Calculated properties

TmBi₂O₄Cl [P4/mmm], free carriers (electrons) by r²SCAN + spin-orbit coupling -> peak τ-scaled power factor σS²/τ at room temperature 2.4 ×10¹⁰ W/(m K² s), peak τ-scaled power factor σS²/τ at 600 K 6.5 ×10¹⁰ W/(m K² s), peak τ-scaled power factor σS²/τ at 900 K 12 ×10¹⁰ W/(m K² s)
CuPd(110)–lithium niobate-type LiNbO₃(112̄0) interface by r²SCAN+rVV10 with HSE06 band edges -> n-type Schottky barrier height 1.07 eV
B2 TiCo [Pm3̄m] by MVS -> electronic density of states near the Fermi level (within about 0.4 eV) 0.717 states/eV per atom, DOS spin polarization near E_F 64.52 %, maximum site-projected spin moment 1.395 Bohr magnetons
Ba₅Bi₂O₁₀ [Cc] by r²SCAN -> Kurtz–Perry effective second-harmonic generation coefficient d_KP 6.57 pm/V, d_max for E(2ω) ∥ E(ω) 10.4 pm/V, Miller's rule coefficient Δ 0.220 pm/V
ZnMoN₂ [P6₃/mmc], +0.5% (0001) biaxial strain by PBEsol -> ΔE vs. the undeformed cell 0.724 meV per atom, mean in-plane stress σ_∥ (positive = tensile) 3.218 GPa
Ge₃AsO₈ [Immm] by r²SCAN -> average volume per atom 9.8 Å³/atom
Nb₃Ge/β-Ga₂O₃(001) by r²SCAN -> energy per unit interface area -0.85 J m⁻²
CuNiPtO4 [Imma] by r²SCAN+U -> magnetic moment per atom 0.00 Bohr magnetons per atom
ZnIn2GeO6 [R-3] by HSE06 -> calculated lowest direct bandgap 3.127 eV
Zr₃Cu₂Zn₇ [R3̄m] by r²SCAN -> mean Bader basin volume V_Bader of Zr 16.5 Å³, mean Bader basin volume V_Bader of Cu 14.6 Å³, mean Bader basin volume V_Bader of Zn 15.4 Å³
Sc₃Ni₈Sn [R3m] by r²SCAN -> principal EFG component V_zz at the Sn site 1.42 ×10²¹ V/m², asymmetry parameter of the electric field gradient at Sn 0.00
YAu₃ [Pmmn], (010) surface, top layer a half-occupied layer of YAu, then Au by r²SCAN -> isotropic surface stress f (tensile positive) 0.9 N/m
KFe(CO₃)₂ [R3̄] by r²SCAN+U -> shortest C–O distance 1.28 Å, shortest Fe–O distance 2.02 Å, shortest K–O distance 2.72 Å
KNa₂PuBr₆ [R3] by r²SCAN+rVV10 -> shortest Pu–Br distance 2.88 Å, shortest Na–Br distance 2.89 Å, shortest K–Br distance 3.16 Å
AgCuCo2O4 [P-6m2] by r²SCAN -> lowest zone-center optical phonon frequency (negative if imaginary) 50.30 cm^-1
pyroxene-type iron metagermanate by PBEsol -> average volume per atom 11.0 Å³/atom [measured: volume 11.40 Å³/atom (diffraction)]
CoAuZn₅ [P4/mmm] by r²SCAN -> Co-site μ_spin magnitude (incl. SOC) 1.50 Bohr magnetons
LaMg₅Sb₄ [P3̄m1] by r²SCAN+rVV10 -> principal EFG component V_zz at the La site -0.28 ×10²¹ V/m², asymmetry parameter of the electric field gradient at La 0.00, magnitude of the La quadrupole coupling constant 1.37 MHz, position of the highest-frequency peak in the lanthanum NQR spectrum 0.294 MHz
Ti₅Ru₄Ag [P4/mmm] by r²SCAN -> Fermi-level density of states 0.51 per eV per atom
BaMo₃(BO₃)₄ [C2] by r²SCAN+U -> stiffness matrix element C11 192 GPa, stiffness matrix element C12 169 GPa, stiffness matrix element C13 113 GPa, stiffness matrix element C22 318 GPa, stiffness matrix element C23 95.5 GPa, stiffness matrix element C33 254 GPa
Bi₂S₂Se [Immm] by WC -> hole effective mass (harmonic mean over directions) 0.215 mₑ
barium metaantimonate [P4/mmm], -1% (001) biaxial strain by PBEsol -> average volume per atom 13.9 Å³/atom [measured: unstrained BaSb2O6 (P-31m): volume 15.59 Å³/atom (294 K, diffraction)]
Tl₂HgSnTe₄ [I4̄2m] by r²SCAN+rVV10 -> first-order pressure coefficient of the electronic gap -195 meV/GPa, calculated bandgap volume deformation potential α_V 5.18 eV, calculated V(∂E_g^dir/∂V) 3.95 eV, bulk modulus of elasticity 26.6 GPa
Zr₃NiO [Cmcm] by HSE06 -> average volume per atom 15.9 Å³/atom